Within PBEsol + SOC, TiIrPtZn (I4̄m2, No. 119) is found to have a λ_ep of 0.22, a Σλ_ν/λ for the three lowest phonon branches (ν = 1–3) of 40 %, a superconducting transition temperature of 0.00 K, an anisotropic superconducting transition temperature of 0.00 K, an electronic specific heat coefficient γ including electron-phonon enhancement of 3.8 mJ/(K² mol of formula units) and a total density of states at E_F (spin up + spin down) of 0.33 per eV per atom. Ta8CoSi3 (P422) was studied in LDA (remark: doubtful: it includes the strain energy of another functional's geometry), where its formation energy per atom equals -0.52 eV/atom. Within PBEsol, HfTiTa2Ge2 (I4mm) is found to have a volume per atom of 17.3 Å3/atom. Within r2SCAN+U, Ti₂VO₄ (Fdd2, No. 43) is found to have a constant-volume specific heat (Cv, 298 K) of 0.633 J g⁻¹ K⁻¹. MgVCl₄ (P2/m, No. 10) was studied in r2SCAN+U+rVV10, where its CBM effective mass equals 6.80 m_e. RhNbO₄ (I4₁md, No. 109) was studied in r2SCAN, where its volume per atom equals 11.2 Å3/atom. TaPt₃/Ge (110) was studied in r2SCAN with HSE06 band edges (remark: this method failed its lab check), where its n-type barrier height equals 0.54 eV and its p-type barrier height equals 0.11 eV. KTc(SO₄)₂ (R3̄, No. 148) was studied in r2SCAN, where its CBM effective mass equals 10.00 m_e. glassy Ge₂₈Te₄₈Se₂₄ was studied in r2SCAN+rVV10 (remark: a learned potential made the glass), where its density equals 5.02 g/cm3. An yttrium atom occupying a magnesium lattice site in wurtzite MgTe (site fraction 1/24) was studied in r2SCAN, where its a equals 4.603 Å, its c lattice constant equals 7.461 Å, its ⟨d⟩ from the doped site to its 4 NNs equals 2.991 Å and its per-atom volume change ΔV/V_0 equals 1.230 %. Within r2SCAN and r2SCAN+rVV10, InSbSe (Pm, No. 6) (remark: signs depend on the cell's orientation) is found to have a linear EO (Pockels) coefficient r42 of 0.78 pm/V, a linear EO (Pockels) coefficient r51 of 0.70 pm/V, a linear EO (Pockels) coefficient r23 of -0.37 pm/V and a linear EO (Pockels) coefficient r31 of -0.32 pm/V. Li₃RaP₂ (C2/m, No. 12) was studied in HSE06, where its calculated direct gap E_g^dir equals 1.23 eV, its calculated band gap in the presence of spin-orbit coupling equals 1.05 eV and its calculated spin-orbit-corrected direct band-gap energy equals 1.24 eV. NaMn2O4 (Pnma) was studied in r2SCAN+U, where its density equals 4.61 g/cm3 and its decomposition energy (negative if stable) equals -19 meV per atom. Within EV93, Ta₈Rh (I4/mmm, No. 139) is found to have an electronic DOS in a window of about ±0.2 eV centered on the Fermi energy of 0.903 states/eV per atom. Within r2SCAN + SOC, Ca₂Ti₃O₈ (P6₃mc, No. 186) is found to have a valence-band spin-splitting energy of 0.00 meV and a conduction band spin-splitting energy of 0.00 meV. SrF₂ (P6̄2m, No. 189) was studied in TASK, where its calculated E_g equals 9.73 eV. Within r2SCAN shifted to the HSE06 gap, Sm₂Zn(SO₄)₂(TeO₃)₂ (P1̄, No. 2) (remark: 4f levels left out) is found to have a direct absorption onset at α = 1 μm⁻¹ of 5.96 eV, a calculated absorption onset relative to the band gap of 0.12 eV, a direct absorption onset at α = 10 μm⁻¹ of 5.99 eV, a direct absorption coefficient at 589 nm of 0.00 per μm and an ideal solar cell efficiency η (thickness L = 0.5 μm, direct absorption) of 0.0 %. Within r2SCAN, Nb₆NiGa₂ (P6̄2m, No. 189) is found to have a volume per atom of 16.8 Å3/atom. LiAlO₂ (P6₃/mmc, No. 194) was studied in PET-MAD-S 1.6+D3(BJ) (machine-learned potential), where its volume per atom equals 9.6 Å3/atom. Measurements on LiAlO2 (P41212) find a volume of 10.52 Å³/atom (diffraction). BaSn₃S₄ (Pm, No. 6) was studied in derived from AFQMC on cohesion (with the RPA's size correction), where its correlation component E_coh^corr of the cohesive energy equals 1.84 eV/atom. Within r2SCAN, ZrB₂/BP (110) is found to have an interface energy of 2.74 J/m². Within r2SCAN, Cs₂NaGaBr₆ (Fm3̄m, No. 225) (remark: without LO-TO splitting) is found to have a highest phonon wavenumber at q = 0 (without LO–TO splitting) of 179 cm-1. Within r2SCAN, ZnAl₃(110) (P4/mmm, No. 123) (slab thickness = 4.0 Å) is found to have a vacuum work function of 4.39 eV. A hydrogen interstitial in fergusonite LuTaO₄ (C2/c, No. 15) (growth conditions giving the lowest defect formation energy) was studied in r2SCAN with HSE06 band edges, where its E_f(q = +1, E_F = E_VBM) equals -1.83 eV and its E_f(q = -1, E_F = E_VBM) equals 6.22 eV. Within r2SCAN, BaNi₂Bi₂ (I4/mmm, No. 139) is found to have a calculated band gap in the presence of spin-orbit coupling of 0.00 eV. Within r2SCAN, Y2Zn2TaN5 (P1) is found to have a formation energy per atom of -1.16 eV/atom. Within r2SCAN, MgAuAl₂ (Cmcm, No. 63) (remark: metallic, and in good metals electrons carry most of the heat) is found to have a bulk modulus divided by modulus of rigidity of 2.21, a longitudinal elastic wave velocity (v_l) of 4.91 km s⁻¹, a transverse speed of sound of 2.61 km s⁻¹, a Debye velocity of 2.92 km s⁻¹, a Debye temp. of 332 K and a κ_L,min of 0.82 W/mK. Within r2SCAN+rVV10, CoN₂Se₂ (C2/m, No. 12) (remark: has imaginary modes) is found to have a most imaginary phonon frequency of -101 cm-1 and a highest lattice vibrational frequency of 2398 cm-1. A nitrogen atom occupying an oxygen lattice site in SrY₂O₄ (Fd3̄m, No. 227) was studied in r2SCAN with HSE06 band edges, where its number of unpaired electrons in the +2 charge state equals 1, its number of unpaired electrons in the +1 charge state equals 2, its number of unpaired electrons in the 0 charge state equals 1 and its number of unpaired electrons in the -1 charge state equals 0.00. Pt₂Ni₂Ru₃Rh (I4mm, No. 107) was studied in HSE06, where its volume per atom equals 13.1 Å3/atom. Within r2SCAN+rVV10, a tetragonal PbTiO₃ (100)/cubic Cu₂O (110) junction is found to have a smallest cross-interface atomic separation of 1.87 Å. Cu2ScO4 (I41/a) was studied in r2SCAN, where its average linear thermal expansivity at room temperature equals 7.9 10⁻⁶/K, its average linear CTE (300–1000 K) equals 9.4 10⁻⁶/K, its mean linear CTE at room temperature (full QHA) equals 8.1 10⁻⁶/K, its mean Gruneisen coefficient γ(300 K) equals 1.33, its thermal pressure coefficient at room temperature equals 4.2 MPa/K and its ΔV_ZP/V_static equals 0.79 % of volume.